At the r²SCAN level, MgPd6As4 [P-6m2] shows a density of electronic states at ε_F of 0.43 per eV per atom. According to r²SCAN+rVV10, PaAsTe [I4/mmm] has a magnitude of the Pa spin magnetic moment with spin-orbit coupling of 0.30 μ_B. According to rVV10, C5H12Cl2N4OZn [P-1] (at 6 GPa) has a cell volume per atom of 8.4 Å³/atom. Experiment gives C5H12Cl2N4OZn (P-1) at ambient pressure a volume of 11.14 Å³/atom (100 K, diffraction). According to r²SCAN+U, johannsenite (CaMnSi2O6) has a principal EFG component V_zz at the Ca site of -4.32 ×10²¹ V/m², an EFG asymmetry parameter η at the Ca site of 0.91, a Ca quadrupolar coupling magnitude of 4.27 MHz, a highest NQR transition frequency for Ca of 0.833 MHz, a principal EFG component V_zz at the Mn site of 1.47 ×10²¹ V/m² and an EFG asymmetry parameter η at the Mn site of 0.14.